Computed values

According to r2SCAN meta-GGA, Sr3SnOS4 [Pca21] has a V/N of 24.3 Å3/atom.

At the PET-MAD-S 1.6 (machine-learned potential) level, IrRu4Ti3 [No. 166] shows a minimum optical phonon frequency ω_min at the Γ point (imaginary modes negative) of 102.2 cm^-1.

At the HSE06 + spin-orbit coupling level, electrons as charge carriers in GaZr2P3O12 [No. 167] (remark: The electrons are so heavy that they may hop rather than move in bands, which the calculation assumes) shows a thermopower at room temperature for a doping level of 1e+18 cm⁻³ of -731 uV/K, a thermopower at room temperature for a doping level of 1e+19 cm⁻³ of -532 uV/K, a thermopower at room temperature for a doping level of 1e+20 cm⁻³ of -334 uV/K and a thermopower at room temperature for a doping level of 1e+21 cm⁻³ of -134 uV/K.

According to r2SCAN+U, a neutral oxygen vacancy defect (VO) in orthorhombic Mn2Ca3O7 [No. 36] (O-rich growth, Wyckoff site 8b at x = 0.11, y = 0.04, z = 0.18) has a change in total magnetic moment of 0.0 μ_B.

At the r2SCAN+U level, ZrURa2O6 [No. 225] shows an absolute value of the spin moment μ_S at the U site (SOC included) of 1.56 μ_B.

According to r2SCAN meta-GGA, LiNb8O10 [Pmmm] (remark: the magnetic order is undecided) has a magnetic moment of 0.00 μB per atom.

At the r2SCAN meta-GGA level, a (10-1)-oriented Zn2GeSiN4 surface [No. 4] (remark: may be polar) shows a specific surface energy of 2.09 J/m².

According to r2SCAN+U shifted to the HSE06 gap, CrNiRbF6 [No. 149] has a photon energy at which the direct absorption coefficient reaches 1 μm⁻¹ of 5.81 eV, a computed E_onset − E_g of 0.06 eV, a photon energy at which the direct absorption coefficient reaches 10 μm⁻¹ of 8.38 eV, a direct optical absorption coefficient α at λ = 589 nm of 0.00 per μm and an ideal solar cell efficiency for a 0.5 μm thick absorber with direct absorption only of 0.0 %.

At the GFN1-xTB (tight binding) level, SiSn [No. 187] shows a minimum optical phonon frequency ω_min at the Γ point (imaginary modes negative) of 41.30 cm^-1.

According to r2SCAN+rVV10, GaSr2 [No. 12] has a Ga–Ga nearest-neighbor distance of 2.70 Å and a minimum Sr–Ga interatomic distance of 3.27 Å.

According to HSE06 hybrid DFT, TlIrMnTa [No. 216] has a computed bandgap of 0.69 eV.

At the r2SCAN meta-GGA level, ZrSiO4 [No. 141] shows a G_VRH of 107.3 GPa, a VRH-averaged elastic modulus E of 278.2 GPa, an elastic constant C11 of 421.5 GPa, an elastic constant C12 of 66.28 GPa and an elastic constant C13 of 154.2 GPa. Measurements on it find a shear modulus of 109 GPa (zircon, single crystal, 298 K, isotropic average, nonmetamict), a Young's modulus of 230 GPa (zircon, 298 K), a C11 of 423.7 GPa (ultrasonic pulse superposition and phase comparison), a C12 of 69.2 GPa (zircon) and a C13 of 154.2 GPa (zircon, single crystal, 298 K).

According to r2SCAN meta-GGA, AuCa2Si2 [No. 12] has a Si–Si nearest-neighbor distance of 2.31 Å, a minimum Au–Si interatomic distance of 2.51 Å, a minimum Ca–Si interatomic distance of 3.06 Å and a minimum Ca–Au interatomic distance of 3.11 Å.

At the r2SCAN meta-GGA level, Ir5Sc2GeB2 [No. 127] shows a N(E_F) including spin-orbit coupling of 0.24 per eV per atom.

According to HSEsol, SnP3 [No. 25] (remark: without LO-TO splitting) has a top zone-centre optical mode of 383 cm^-1.

At the r2SCAN meta-GGA level, Cl substituting for Se in Ag3AsSe4 [P-43m] (1 in 16) shows an a-axis length of 5.939 Å, a mean dopant–neighbour distance over the 4 closest atoms of 2.804 Å and a relative change in volume per atom of 0.035 %.

According to r2SCAN meta-GGA, Fe3Ba4S6F4 [No. 62] has a convex hull distance ΔE_hull of 1 meV atom⁻¹, an E_coh of 4.88 eV atom⁻¹ and a calculated density of 4.53 g/cc.

According to r2SCAN meta-GGA, half-Heusler YPdBi [F-43m] (remark: without LO-TO splitting) has a top zone-centre optical mode of 158 cm^-1.

At the HSE12 level, InLiRb2H6 [No. 225] shows a computed bandgap of 2.36 eV.

According to DFT (PBEsol), Sr2Ti2Sb2OF2 [I4/mmm] (+2.25% biaxial strain in the (001) plane, other dimensions held) has a DOS near E_F (about ±0.2 eV) of 0.416 states/eV per atom, an elastic strain energy of 12.45 meV atom⁻¹ and an avg. in-plane stress (+ = tension) of 4.355 GPa.

According to r2SCAN meta-GGA, ZnAuRu [No. 129] has a V/N of 14.9 Å3/atom.

According to r2SCAN+rVV10, C2H7N4NaO2 [No. 62] has an electron DOS mass m_de of 9.7 m_0, an electron effective density of states (Nc) at room temperature of 7.6e+20 per cm³, an energy of the next conduction band above the lowest one of 0.00 eV, an effective mass of a hole (m*_h) of 9.9 m_0, a m*_DOS,h of 12 m_0 and an effective DOS N_v (T = 300 K) of 1.1e+21 per cm³.

According to r2SCAN+rVV10, Bi2SnS4 [R-3m] has a S 3p orbital occupancy per atom of 4.6 and a centroid of the occupied S 3p PDOS (E_VBM = 0) of -2.80 eV.

At the r2SCAN+rVV10 level, Bi2GaY6 [No. 189] shows an electric field gradient (EFG) V_zz at gallium nuclei of -7.91 ×10²¹ V/m², an EFG asymmetry parameter η at the Ga site of 0.00, a Ga quadrupolar coupling magnitude of 32.7 MHz, a frequency of the uppermost Ga NQR line of 16.4 MHz, an electric field gradient (EFG) V_zz at bismuth nuclei of 0.63 ×10²¹ V/m² and an EFG asymmetry parameter η at the Bi site of 0.00.